Calculations on ScPtPdIn [F-43m] ((111)-plane biaxial strain: -3.6%) with r2SCAN meta-GGA (remark: without LO-TO splitting) yield a highest optical phonon frequency at Γ of 245 cm^-1.

Calculations on Li3TaO4 [Pmma] with HSE06 hybrid DFT yield a computed energy gap of 2.35 eV. Measurements on Li3TaO4 (alloy, Fm-3m) find a band gap of 4.65 eV.

With r2SCAN+rVV10, we obtain for RaSmCdPSe2 [Pnma] a formation energy of the most stable exchange antisite pair of 1.17 eV.

With optPBE-vdW, we obtain for BaIn6Sn2 [P4/mmm] (remark: doubtful) a N(E) within ~0.2 eV of E_F of 0.657 states/eV per atom.

Calculations on amorphous aluminum yttrium silicon hafnium oxynitride (Y/(Al+Y+Si+Hf) = 0.21, Si/(Al+Y+Si+Hf) = 0.2, Hf/(Al+Y+Si+Hf) = 0.19, N/(N+O) = 0.14) with r2SCAN meta-GGA (remark: a learned potential made the glass) yield an ε(0) of 12.613.

With r2SCAN meta-GGA, we obtain for Na3ThF7 [Cm] a volume per atom of 15.6 A^3/atom.

With r2SCAN+rVV10, we obtain for Ti3IrSe8 [R-3m] a computed energy gap including spin-orbit interaction of 0.00 eV.

With DFT-LDA, we obtain for GaB4AsP3Sb [P1] (remark: doubtful: it includes the strain energy of another functional's geometry) an alloy formation enthalpy from the I-4 parent compounds GaB4P4Sb and GaB4As4Sb of 1.700 meV atom⁻¹.

With r2SCAN+U, we obtain for BiFe2ScO6 [R3] a size of the spin moment per iron atom with spin-orbit interaction included of 3.90 μB.

With r2SCAN meta-GGA, we obtain for SrRhSn4 [Cmcm] a real permittivity ε′ at 633 nm of -9.9 and an ε″(633 nm) of 21.

Calculations on a self-trapped electron in delafossite AgInO2 [R-3m] with r2SCAN meta-GGA (remark: no self-trapped carrier was found) yield a stabilisation energy of the self-trapped state of 0.00 eV.

With r2SCAN with independent particles and HSE06's gap, we obtain for Ba3InAsP2 [Cmce] (gap: HSE06, wavelength: 589, thickness: 50) a spread of the absorption onset energy E_onset between polarisations of 0.19 eV, an absorption coefficient at 589 nm of 8.91 per μm, a maximum theoretical power conversion efficiency (PCE) of a solar absorber layer 50 nm thick of 13.4 % and an ε_∞ (IPA) of 8.16.

Calculations on Lu2AsTe [R-3m] with r2SCAN meta-GGA yield an E_f of -1.58 eV/atom.

With r2SCAN with HSE06 band edges, we obtain for a barium-site vacancy (VBa) in Ba4Zr3O10 [I4/mmm] (Wyckoff 4e, x = 0, y = 0, z = 0.3) (remark: further charges may be stable) a zero-phonon transition energy for electron capture by the q = -1 defect of 3.83 eV, a reorganization energy for electron capture by the q = -1 defect of 1.29 eV, an average phonon energy ⟨ħω⟩ for electron trapping at a defect of charge -1 of 47 meV, a lower bound to the Huang-Rhys S factor for electron capture at a centre in charge state -1 of 27.4, a classical activation energy for non-radiative electron capture by a centre of charge -1 of 1.25 eV and a PL peak position for radiative electron capture by the -1 charge state of 2.54 eV.

With HSE06 hybrid DFT, we obtain for RbLi2MnCl6 [P1] a computed energy gap of 1.90 eV.

With r2SCAN meta-GGA, we obtain for CeRh3 [Pm-3m] an E_f of -0.66 eV/atom.